First-principles data

[PBEsol] Ni7Si [Fm-3m]: volume per atom = 10.4 Å³ per atom
[OFR2] cobalt triphosphide [Im-3]: volume per atom = 14.2 Å³ per atom [observed: volume 14.33 Å³/atom (diffraction)]
[r2SCAN+rVV10] Pb0.5La0.5Se [Fm-3m], random-alloy phase (remark: The cell didn't keep the structure that is given, since its atoms moved up to 1.4 Å from their sites, so its values are those of a distorted form): volume per atom = 30.0 Å³ per atom
[HSE06] Rh2Co3PtAl2 [Pmmm]: volume per atom = 13.4 Å³ per atom
[PBEsol] Zn7Se6Te [R3m]: volume per atom = 23.1 Å³ per atom
[SOGGA11] TaCoNi2Si5 [Imm2]: volume per atom = 14.4 Å³ per atom
[r2SCAN+rVV10] CsNa3In4Te8 [Cc]: volume per atom = 37.7 Å³ per atom
[r²SCAN] Ba3CaPd [Pm-3m]: volume per atom = 50.7 Å³ per atom